crystal	symmetry	system	method	volume [Å³ per atom]	expt.
TaTeSe	P3m1, trigonal	-	r²SCAN+rVV10	24.6	-
OsTe2	Pa-3, cubic	spin-restricted	r2SCAN	22.3	OsTe2 (Pa-3): volume 21.81 Å³/atom (diffraction)
LaTiTaO6	C2, monoclinic	-	r2SCAN	13.2	-
BaTcRuB2	I-4m2, tetragonal	-	r2SCAN	18.4	-
Cs4GeBr3Cl3	R3c, rhombohedral	-	r2SCAN	41.1	-
Ba2ZrSnO6	Fm-3m, cubic	-	r2SCAN	14.5	-
GaInN2	P3m1, trigonal	-	PET-MAD-S 1.6 (machine-learned potential)	13.4	-
NaNbS2	P63/mmc, hexagonal	-	r2SCAN	17.8	volume 17.81 Å³/atom (diffraction)
CaInTeI2	P-3m1, trigonal	-	r²SCAN+rVV10	38.3	-
cinnabar-type HgTe	-	-	PET-OMat-S+D3(BJ) (machine-learned potential)	30.4	HgTe (F-43m): volume 34.01 Å³/atom (diffraction)
MgMnHg2	Fm-3m, cubic	-	r2SCAN	19.2	-
Ra2BaI3F3	Pmmn, orthorhombic	-	r2SCAN	30.7	-
Cr3V2O10	P42/mnm, tetragonal	-	r²SCAN+U	9.7	-
LaOs2Al2C	P4/mmm, tetragonal	-	r2SCAN	16.4	-
fluorite-type PtAl2	Fm-3m	+1.6% biaxial strain in the (110) plane	PBEsol	17.3	unstrained PtAl2 (Fm-3m): volume 17.20 Å³/atom (diffraction)
rock salt ZrS	-	-	r2SCAN	17.8	ZrS (P4/nmm): volume 19.88 Å³/atom (diffraction)